Computed values

When silica (space group C222₁) (+3% uniaxial strain along [001]) is calculated with r²SCAN+D3(BJ), the volume is 15 Å3/atom. Experiment gives unstrained SiO2 (C2221) a volume of 15.08 Å³/atom (diffraction).
We ran mBEEF on RuRh₂Pd (space group P4/mmm) and found that its volume is 14 Å3/atom.